Computed values

compound; space group; case; theory; remark; result; lab value
orthorhombic phosphorus (P); No. 38; -; r²SCAN+rVV10; -; "stiffness matrix element C44 14.4 GPa; stiffness matrix element C55 7.0 GPa; stiffness matrix element C66 12.5 GPa"; -
trigonal Sr₂BaSb₂; No. 164; CB electrons; r²SCAN with spin–orbit coupling; -; "thermopower S with 1e+18 carriers/cm³ at 600 K -636 μV K⁻¹; thermopower S with 1e+19 carriers/cm³ at 600 K -438 μV K⁻¹; thermopower S with 1e+20 carriers/cm³ at 600 K -247 μV K⁻¹; thermopower S with 1e+21 carriers/cm³ at 600 K -95 μV K⁻¹"; -
orthorhombic GaMg₂PN₄; No. 31; native N interstitial (Nᵢ), in the growth regime where the defect forms most readily; r²SCAN with HSE06 band edges; -; "defect formation energy at the valence band maximum (q = +1) 3.49 eV; defect formation energy at the valence band maximum (q = 0) 3.57 eV; defect formation energy at the valence band maximum (q = -1) 5.73 eV"; -
cubic indium(III) oxide; -; vacancy–C complex (V_O–C_O); DFT-HSE06; shallow levels aren't counted; lowest stable charge state q_min 0 e; -
monoclinic YAsO₃; No. 11; -; DFT-r2SCAN; -; theoretical smallest direct gap 3.12 eV; -
BaGa2B2S7; R32; -; DFT-PBEsol; -; CBM effective mass 0.73 m0; -
orthorhombic MnGdCsS₃; No. 63; -; r²SCAN+rVV10; -; CBM effective mass 2.80 m0; -
monoclinic Mo₃Cs₂O₁₀; No. 15; -; r²SCANh; -; ΔE_f -2.2 eV per atom; formation enthalpy -3077 kJ/mol (monoclinic, powder, 298.15 K, solution calorimetry)
W2Co3Ir3; Pm; -; DFT-r2SCAN; -; "number of 5d electrons per tungsten atom in filled states 4.9; tungsten 5d band centre (filled states only, Fermi level at zero) -3.70 eV; number of 3d electrons per cobalt atom in filled states 7.8; cobalt 3d band centre (filled states only, Fermi level at zero) -2.44 eV; number of 5d electrons per iridium atom in filled states 7.9; iridium 5d band centre (filled states only, Fermi level at zero) -3.98 eV"; -
orthorhombic Ru₂HoSiC (001) surface; No. 63; HoSi termination above Ru; DFT-r2SCAN; -; work function Φ 3.4 eV; -
La3Pd8Au; R3m; -; DFT-r2SCAN; -; worst-axis resistivity scaling figure of merit ρ_0 × λ 54.9 ×10⁻¹⁶ Ω m²; -
rhombohedral PtMgSr₃O₆; No. 167; N substituting for O (N_O); r²SCAN with HSE06 band edges; -; "acceptor ionization energy (0/-) 2.12 eV; trap depth E_c − E_t (0/-) 2.37 eV"; -